HSE06+SOC predicts that holes in BaAl4O7 (space group C2/c) has a Seebeck coefficient at 600 K (doping 1e+18 per cm³) of 711 μV/K, a Seebeck coefficient at 600 K (doping 1e+19 per cm³) of 512 μV/K, a Seebeck coefficient at 600 K (doping 1e+20 per cm³) of 312 μV/K and a Seebeck coefficient at 600 K (doping 1e+21 per cm³) of 99 μV/K.

CAM-B3LYP gives Ga4P2AsSb (space group P3m1) (+2% uniaxial strain along [1-100]) an energy relative to the unstrained cell of 4.066 meV/atom and a uniaxial stress, positive in tension of 2.833 GPa.

PET-OMat-S (machine-learned potential) predicts that Sc3NiZn2 (space group P4/mmm) has a lowest optical phonon at the zone centre (negative if imaginary) of 95.36 cm⁻¹.

DFT (r2SCAN) predicts that MgHfPtZn (space group P42/mmc, tetragonal) has a volume of 17.0 Å³ per atom.

DFT (r2SCAN) predicts that YLiO2 (space group P63/mmc, hexagonal) has a static dielectric constant of 17.1.

r2SCAN+rVV10 shifted to the HSE06 gap predicts that K3La3HfSe8 (space group R-3m, rhombohedral) has a refractive index at 589 nm (across c) of 2.59 and a refractive index at 589 nm (along c) of 2.31.

DFT (r2SCAN) predicts that ErRu2Ge2 (space group I4/mmm) (remark: metallic, and in good metals electrons carry most of the heat) has a bulk over shear modulus of 2.37, a longitudinal sound speed of 4.92 km/s, a transverse sound speed of 2.56 km/s, a mean sound speed of 2.86 km/s, a Debye temperature of 329 K and a minimum lattice thermal conductivity of 0.83 W/(m K).

r2SCAN+rVV10 gives the (111) surface of Ag2HgSnTe2Se2 (space group Fmm2) (ending in half a plane of Te over Ag) a work function of 5.46 eV.

DFT (r2SCAN) gives Ag3(PF6)Br2 (space group C2/m) a mean Bader basin volume (Ag) of 22.0 Å³, a mean Bader basin volume (P) of 2.2 Å³, a mean Bader basin volume (Br) of 30.5 Å³ and a mean Bader basin volume (F) of 13.4 Å³.

HSE06+SOC gives the GaN/Ga0.1875Al0.8125N interface on Ga0.1875Al0.8125N(0001) an electron barrier from the first layer into the second of 1.06 eV, a calculated first layer's gap of 3.31 eV and a calculated second layer's gap of 5.09 eV.

vdW-DF predicts that Al4BN4P (space group R3m, rhombohedral) (remark: doubtful: it includes the strain energy of another functional's geometry) has a formation energy of -0.93 eV per atom.

DFT (r2SCAN) gives ScRuB4 (space group Pbam) a mean Bader basin volume (Sc) of 9.5 Å³, a mean Bader basin volume (Ru) of 13.8 Å³ and a mean Bader basin volume (B) of 8.3 Å³.

In the lab, unstrained Mn3N2 (I4/mmm) shows an ordered moment of 3.4 μB (for Mn, 11 K, neutron powder diffraction). DFT-LDA gives η-Mn3N2 (-0.8% [001] uniaxial strain) a density of states within about 0.4 eV of the Fermi level of 0.459 states/eV per atom and a largest spin moment on one atom of 3.500 μB.

r2SCAN+rVV10 gives Nb2VSe9 (space group P21/m, monoclinic) a net magnetic moment of 0.00 μB per atom.

r2SCAN+U gives double perovskite Ba2MnMoO6 a highest phonon frequency of 775 cm-1, a mean phonon frequency of 289 cm-1, a Debye temperature of the mean phonon frequency of 555 K, a widest phonon gap of 98 cm-1, a zero point energy of 53.8 meV/atom and an isochoric specific heat at 298 K of 0.395 J/(g K).

r2SCAN+rVV10 gives MoO2I2 (space group C2/c, monoclinic) a lowest optical phonon at the zone centre (negative if imaginary) of 40.19 cm⁻¹.